crystal & space group & system & measured & functional & result \\
\hline
hexagonal Nb3CaS6 & P6322, no. 182 & - & - & r²SCAN & size of the S NMR quadrupolar coupling CQ 4.15 MHz; highest NQR transition frequency for S 2.14 MHz \\
trigonal VZnCaF6 & P-31c, no. 163 & - & - & r2SCAN+U & me* 0.58 m₀ \\
monoclinic Nb2TaC3 & C2/m, no. 12 & - & - & r²SCAN & plasma energy 6.68 eV; r.m.s. Fermi speed 7.82 ×10⁵ m/s; bulk resistivity × electron mean free path 8.90 ×10⁻¹⁶ Ω m²; lowest free-carrier plasma energy 6.37 eV; largest principal value of ωp 6.90 eV; figure of merit ρλ along the optimal transport axis 8.38 ×10⁻¹⁶ Ω m² \\
orthorhombic AlGaSr2S5 & Cmc21, no. 36 & - & - & r²SCAN & Fröhlich coupling constant α for electrons 1.98; polaronic binding energy of a conduction electron 64 meV; effective mass of the electron polaron 0.71 m₀; αh 2.64; stabilisation energy of the hole polaron 86 meV; polaron effective mass mp* (holes) 1.8 m₀ \\
orthorhombic CuCa2O3 & Immm, no. 71 & - & - & r2SCAN+D4 & electronic density of states near the Fermi level (within about 0.4 eV) 0.126 states/eV per atom \\
rhombohedral Sc2PbS4 & R-3m, no. 166 & - & Sc2PbS4 (Pnma): volume 21.40 Å³/atom (diffraction) & LDA & V/N 21.4 Å^3/atom \\
cubic ZnBa2SeO6 & Fm-3m, no. 225 & - & - & r²SCAN & optical reflectance for 589 nm light 13.86 %; n at 589 nm 2.143; extinction coefficient k at 589 nm 0.269; n at 193 nm 2.348; extinction coefficient k at 193 nm 0.534 \\
BaZr(PO4)2 & P-3 & - & - & r²SCAN & incompressibility 36 GPa \\
Ta2IrPd & P4/mmm & - & - & r²SCAN & shear elastic modulus 102 GPa; E-modulus 269 GPa; Poisson ratio 0.32; D_calc 17.2 g cm⁻³; incompressibility K 251 GPa; universal anisotropy factor AU 1.5 \\
Sr2NiMoO6 & I4/m & (101) surface, ending in half a plane of Ni over O & - & r2SCAN+U & calculated band gap energy at the crystal face 2.04 eV \\
tetragonal PdRuY2 & P4/mmm, no. 123 & - & - & r²SCAN & Y 4d orbital occupancy per atom 2.0; normalized first moment of the occupied Y 4d projected density of states about EF -2.24 eV; Ru 4d orbital occupancy per atom 7.5; normalized first moment of the occupied Ru 4d projected density of states about EF -1.80 eV; Pd 4d orbital occupancy per atom 9.3; normalized first moment of the occupied Pd 4d projected density of states about EF -3.36 eV \\
orthorhombic Al3Ca4Ge & Pmm2, no. 25 & - & - & r²SCAN & CIE 1976 lightness 75; redness (a*) 7; CIELAB b* 5; CIELAB chroma C* 9 \\